First-principles data

Q: What does DFT-HSE06 give for hexagonal RhFeO3 (P63/mmc)?
A: The enthalpy of formation is -1.3 eV/atom.

Q: What does DFT-r2SCAN give for Mg2VAu8 (C2/m)?
A: The ⟨q_Bader⟩(Mg) is 1.64 e, the ⟨q_Bader⟩(V) is 1.26 e and the ⟨q_Bader⟩(Au) is -0.57 e.

Task: estimate the DFT-r2SCAN result for tetragonal Al5RhCr (P4/mmm).
Answer: small-sphere absorption in water over the 400–700 nm range 15 μm²/μm³ and small-sphere absorption in water over the 700–1350 nm range 6.1 μm²/μm³

Q: What does r2SCAN+rVV10 give for a cubic Al(100)/hexagonal Nb3Se4(10-10) junction?
A: The work of separation per unit area is 1.47 J m⁻², the d_min (film–substrate) is 2.53 Å and the work function difference (Al minus Nb3Se4) is 0.765 eV.

Q: What does PET-OMat-S+D3(BJ) (machine-learned potential) give for hexagonal cadmium sulfide (+0.75% shear deformation between [0001] and [1-100])?
A: The E(ε) − E(0) is 0.048 meV/atom and the shearing stress (τ) is 0.094 GPa.

Q: What does DFT-r2SCAN give for monoclinic PdNiTi2 (Pm)?
A: The shear modulus G is 52.3 GPa, the E-modulus is 142 GPa, the Poisson's ratio σ is 0.35, the mass per unit volume is 7.48 g/cc, the bulk modulus −V(∂P/∂V) is 161 GPa and the elastic anisotropy index Aᵁ is 1.2.

Task: estimate the SCAN result for the (110) surface of NaGaO2 (I-42d) (7.3 Å film).
Answer: surface electron affinity 3.1 eV

Task: estimate the r2SCAN+rVV10 result for Cs3RuCl6 (C2/m).
Answer: shortest Ru–Cl bond length 2.37 Å and shortest Cs–Cl bond length 3.25 Å

Task: estimate the r2SCAN+rVV10 result for the (01-12) surface of Na4CoGa3O8 (R-3m) (no spin).
Answer: surface energy 1.0 J m⁻²

Task: estimate the r2SCAN+rVV10 result for orthorhombic PuAuTlTe3 (Cmcm).
Answer: net magnetic moment μ 0.0 μ_B/atom

Task: estimate the DFT-PBE result for orthorhombic LiGaO2 (lithium gallate) (Pna21).
Answer: volume 11 Å3/atom
When it is measured, the volume is 10.75 Å³/atom (diffraction).

Q: What does PET-OMat-S (machine-learned potential) give for B2 FeCo (Pm-3m)?
A: The volume is 11 Å3/atom.
Experimentally, FeCo (Pm-3m) has a volume of 11.66 Å³/atom (diffraction).

Q: What does DFT-r2SCAN give for triclinic Cu3TeO3Cl3 (P-1)?
A: The bulk modulus B is 36 GPa.

Task: estimate the r2SCAN with spin–orbit coupling result for mobile holes (h⁺) in tetragonal AlAgGeTe4 (I-4) (remark: The undoped crystal's own electrons and holes change the coefficient by 10 μV/K or more up to 10¹⁸ per cm³ at 600 K and up to 10¹⁹ at 900 K, and the second set's often at heavier doping and lower temperature too. Those values hang on the gap, and on giving electrons and holes the same relaxation time. r2SCAN usually makes a gap too narrow. HSE06 gives these bands a gap of 0.88 eV).
Answer: largest ratio of power factor to scattering time at 300 K with a thermopower of at least 100 μV/K in magnitude 3.4 ×10¹⁰ W/(m K² s) and largest ratio of power factor to scattering time at 600 K with a thermopower of at least 100 μV/K in magnitude 24 ×10¹⁰ W/(m K² s)

Q: What does DFT-r2SCAN give for ScPd5Sb (P4/mmm)?
A: The shortest Pd–Sb bond length is 2.65 Å, the d_NN(Pd–Pd) is 2.80 Å and the shortest Sc–Pd bond length is 2.80 Å.

Q: What does r2SCAN+rVV10 give for Rb2SnCl4F2 (C2/m)?
A: The electric field gradient V_zz at Rb is -2.78 ×10²¹ V/m², the Rb quadrupolar asymmetry parameter η_Q is 0.91, the size of the Rb NMR quadrupolar coupling C_Q is 8.97 MHz, the highest nuclear quadrupole resonance frequency of rubidium is 5.07 MHz, the electric field gradient V_zz at Sn is -4.94 ×10²¹ V/m² and the Sn quadrupolar asymmetry parameter η_Q is 0.09.

Q: What does rev-vdW-DF2 give for the (101) face of tetragonal Ag2RuV (P4/nmm) (film 8.6 angstroms in thickness)?
A: The work function φ is 4.6 eV.

Q: What does DFT-r2SCAN give for an Ag-on-Ca substitution in CaO (calcium oxide) (site fraction 1/27)?
A: The total magnetic moment per cell is 1 μ_B and the largest single-site spin moment (m_max) is 0.329 μ_B.

Q: What does r2SCAN+U give for triclinic W2Ni2CaSr3O12 (P1)?
A: The ⟨V_Bader⟩(Sr) is 15.4 Å3, the ⟨V_Bader⟩(Ca) is 12.0 Å3, the ⟨V_Bader⟩(Ni) is 8.6 Å3, the ⟨V_Bader⟩(W) is 8.3 Å3 and the ⟨V_Bader⟩(O) is 12.5 Å3.

Q: What does HSE06 with spin–orbit coupling give for CsAgCl3 (I4/mmm)?
A: The intrinsic thermopower at 300 K with a scattering rate proportional to the density of states is 17 uV/K, the intrinsic thermopower at 600 K with a scattering rate proportional to the density of states is 31 uV/K and the intrinsic thermopower at 900 K with a scattering rate proportional to the density of states is 37 uV/K.

Task: estimate the DFT-r2SCAN result for beta-VTeO4 (remark: the magnetic order is undecided).
Answer: net magnetic moment μ 0.2 μ_B/atom

Q: What does DFT-r2SCAN give for monoclinic GaPt2Ca2 (C2/c)?
A: The 1D u_rms(Ca) at 298 K is 0.097 Å, the 1D u_rms(Pt) at 298 K is 0.085 Å and the 1D u_rms(Ga) at 298 K is 0.092 Å.

Task: estimate the DFT-r2SCAN result for orthorhombic GaCoTb (Pnma).
Answer: max. spin moment in a sphere (excl. 4f moments) 1.06 μ_B and ΔE (lowest non-altermagnetic order minus lowest altermagnetic order) -21 meV per magnetic atom

Task: estimate the the bands' velocities (r2SCAN, with PBEsol's spin-orbit correction) result for rhombohedral Hf4KS8 (R-3m).
Answer: plasma frequency (r2SCAN, with any SOC correction) 2.14 eV

Task: estimate the r2SCAN+rVV10 result for orthorhombic C5H4O3N2 (Cmc21) (remark: elastically unstable).
Answer: mass per unit volume 1.84 g/cc

Task: estimate the r2SCAN+U+rVV10 result for monoclinic SnTiNaCl6 (C2/c).
Answer: calculated E_g (direct) 1.66 eV and calculated band gap with SOC 1.66 eV

Task: estimate the r2SCAN with spin–orbit coupling result for holes in MgPSe2S (C2/m).
Answer: thermoelectric power (TEP) at 900 K with doping of 1e+18 per cubic centimetre 707 uV/K, thermoelectric power (TEP) at 900 K with doping of 1e+19 per cubic centimetre 509 uV/K, thermoelectric power (TEP) at 900 K with doping of 1e+20 per cubic centimetre 312 uV/K and thermoelectric power (TEP) at 900 K with doping of 1e+21 per cubic centimetre 125 uV/K

Task: estimate the PET-OMat-S (machine-learned potential) result for monoclinic B5P2AsSb2 (C2).
Answer: Debye temperature Θ_D from the average sound velocity 628.3 K

Task: estimate the DFT-PBEsol result for rhombohedral ScCuTe2 (R3m) (remark: doubtful: the gap is so narrow that the bands may be inverted).
Answer: m_e* 1.63 mₑ

Q: What does DFT-HSE06 give for interstitial Zn in monoclinic ZnP2S6 (C2/c) (remark: further charges may be stable)?
A: The ε(2+/0) − E_v is 1.60 eV and the E_c − ε(2+/0) is 1.45 eV.

Task: estimate the r2SCAN shifted to the HSE06 gap result for ZnPdP2O7 (Imma).
Answer: long-wavelength limit of the optical refractive index n_∞ 1.89, high-frequency dielectric constant ε_∞ 3.59, n(589 nm) 1.94, Δn (long-wavelength limit) 0.111, birefringence value (Δn) at λ = 589 nm 0.130 and photon energy hν at the 1 per micron onset of direct absorption 3.95 eV

Q: What does DFT-r2SCAN give for CsNaTiO3 (Cmcm) (at 600 K)?
A: The median speed of heat-carrying phonons along the lowest-κ direction is 1.8 km s⁻¹ and the median heat-carrier lifetime in the least thermally conductive direction is 5.9 ps.